Computed values

formula & symmetry & case & functional & remark & result & measured \\
\hline
HfCo2B2 & I4/mmm & - & BEEF-vdW & - & lowest zone-centre optic mode frequency (negative when imaginary) 169.5 cm⁻¹ & - \\
(101) AuAg2S2 surface & I4/mmm & 3.6 Å film & DFT (PBEsol) & - & E_surf 0.4 J/m² & - \\
α-potassium octahydridotriborate & - & - & r2SCAN meta-GGA & - & c_v at 298 K 1.50 kJ/(kg K) & - \\
rock-salt SrO & Fm-3m & - & r²SCAN+rVV10 & - & V/N 17 Å³/atom & volume 17.19 Å³/atom (298 K, diffraction) \\
(110) In2MoO6 surface & P42/mnm & outermost layer O, subsurface 2 O & r2SCAN meta-GGA & - & occupied surface-state energy referenced to the valence band top 0.36 eV; isotropic part of the surface stress tensor (positive for tension) 1.1 N/m & - \\
Zr2RhZn & P4/mmm & - & r2SCAN meta-GGA & - & partial DOS of Zr 4d states at E_F per eV and Zr atom 0.77; partial DOS of Rh 4d states at E_F per eV and Rh atom 0.54; partial DOS of Zn 3d states at E_F per eV and Zn atom 0.012 & - \\
Sr7Sb3O2 & I4/mmm & - & r²SCAN+rVV10 & - & spectral reflectance R(λ) at 450 nm 33 %; spectral reflectance R(λ) at 550 nm 24 %; spectral reflectance R(λ) at 633 nm 17 %; spectral reflectance R(λ) at 650 nm 16 % & - \\
ordered Mg0.5Zn0.5Se & Pmn21 & Li(Mg) & r²SCAN+rVV10 with HSE06 band edges & further charges may be stable & zero-phonon line (ZPL) for electron capture at q = 0 2.45 eV; reorganisation energy λ for electron capture by a centre of charge 0 0.52 eV; mean phonon energy of the q → q − 1 electron-capture transition with q = 0 28 meV; lower bound on the HR factor for electron capture at charge 0 18.4; classical CC-diagram barrier to nonradiative electron trapping by a defect of charge 0 1.81 eV; photoluminescence peak energy for radiative recombination of a conduction-band electron with the defect in charge state 0 1.93 eV & - \\
ZrNi2Cd3 & P6/mmm & - & vdW-DF2 & - & calculated electronic band gap 0.0 eV & - \\
Na15Sn4 & I-43d & - & r2SCAN meta-GGA & - & average Bader volume per Na atom 13.4 Å3; average Bader volume per Sn atom 89.3 Å3 & - \\
Sn2Te3 & P-1 & - & r²SCAN+rVV10 & - & energy above the hull (EAH) 91 meV atom⁻¹; atomization energy per atom 3.03 eV atom⁻¹; density 6.09 g/cm³; formation energy per atom including spin-orbit coupling -0.135 eV atom⁻¹ & - \\
C5H6LiN3O3 & P21/c & - & r²SCAN+rVV10 & - & bulk elastic modulus 25 GPa & - \\